First-principles data

r2SCAN with HSE06 band edges gives Ti_Al in Ru3Al2Si3 [P-1] (atomic position 2i: 0.42, 0.67, 0.06) (remark: further charges may be stable) a transition level above valence band (+1/0) of 0.21 eV and a transition level below conduction band (+1/0) of 0.40 eV. r2SCAN meta-GGA predicts that LiGaS2 (310) [I-42d] has a surface energy of 0.45 J/m2. r2SCAN meta-GGA predicts that Mg5RhCu4 [P4/mmm] has a bulk modulus of 84 GPa. r2SCAN meta-GGA gives Sc4SnO [C2/c] a plasma frequency of 1.07 eV, a rms Fermi velocity of 1.62 ×10⁵ m/s, a resistivity times mean free path of 76.5 ×10⁻¹⁶ Ω m², a lowest plasma frequency of 0.83 eV, a highest plasma frequency of 1.37 eV and a resistivity times mean free path along best axis of 50.2 ×10⁻¹⁶ Ω m². r2SCAN+rVV10 gives CsLiMnTe2 [I-4m2] a formation energy of -1.10 eV/atom. r2SCAN meta-GGA gives Mg2Cu4Zn3 [C2/m] a permittivity at 633 nm (ε1) of -7.8 and a permittivity at 633 nm (ε2) of 11. r2SCAN+U+rVV10 gives ScVCl6 [C2/c] a layer electron affinity of 5.89 eV, a layer net moment of 2 μB per formula unit, a layer thickness between outermost nuclei of 2.82 Å, a layer spacing in the crystal of 5.86 Å and a shortest contact between layers of 3.64 Å. vdW-DF-cx gives InNbCu4 [F-43m] a calculated band gap of 0.00 eV. r2SCAN meta-GGA gives Ni2ZrSi [P6_3/mmc] a states at the Fermi level per eV per atom of its element (Ni 3d) of 0.61, a states at the Fermi level per eV per atom of its element (Zr 4d) of 0.78 and a states at the Fermi level per eV per atom of its element (Si 3p) of 0.39. r2SCAN+rVV10 predicts that hexagonal BeO(11-20) with a trigonal BaMg2Sb2(10-11) overlayer has a work of separation of 0.35 J/m², a shortest distance across of 2.25 Å and an interface dipole of 0.41 eV. In the lab, Ti (P63/mmc) shows a volume of 17.66 Å³/atom (diffraction). PET-OMat-S (machine-learned potential) gives α-Ti a volume of 17.3 Å³/atom. Measurements on Bi2S3 (Pnma) find a volume of 24.91 Å³/atom (diffraction). HSE06 hybrid DFT predicts that stibnite-type Bi2S3 has a volume of 26.3 Å³/atom. PBE0 gives a nearest-neighbor V_Al–Ca_Al pair in 2H-AlN (remark: the host may rearrange around Ca_Al–v_Al(-1); Ca_Al–v_Al can rearrange into a lower defect; v_Al can rearrange into a lower defect) a binding energy (positive if they attract) (Ca_Al(-1) + v_Al(0) → Ca_Al–v_Al(-1)) of 0.43 eV. r2SCAN+rVV10 gives La3InSe6 [Cmc2_1] an electron density of states mass of 2.0 m_e, an effective density of conduction states at 300 K of 7.3e+19 per cm³, a distance to the next conduction band of 0.00 eV, a hole mass of 0.97 m_e, a hole density of states mass of 2.1 m_e and an effective density of valence states at 300 K of 7.4e+19 per cm³. r2SCAN+D4 predicts that goslarite (ZnSO4·7H2O) has an elastic constant C33 of 36.7 GPa, an elastic constant C44 of 12.0 GPa and an elastic constant C66 of 19.6 GPa. DFT (PBEsol) gives TaNb2Mn3Co3Ga3 [Imm2] a formation energy of -0.29 eV/atom.